Computed values

r2SCAN+rVV10 predicts that Ag₂Cu₂O₃ (space group I4₁/amd, #141) has a V/N of 13.0 Å³ per atom. As measured, it has a volume of 13.22 Å³/atom (diffraction).
DFT (r2SCAN) gives a (112̄0) slab of rhombohedral perovskite LaGaO₃ a surface energy of 1.19 J/m^2.
r2SCAN+rVV10 gives ZrNI (space group P2₁/c, #14) a lowest optical phonon frequency of 26 cm-1 and a highest Γ-point phonon frequency including LO–TO splitting of 655 cm-1.
DFT (PBE) gives Rb₂Mn₃Se₄ (space group Ibam, #72) a ρ_calc of 4.36 g/cm3, a ΔE vs. competing phases of -98 meV/atom and an E_coh of 3.47 eV per atom.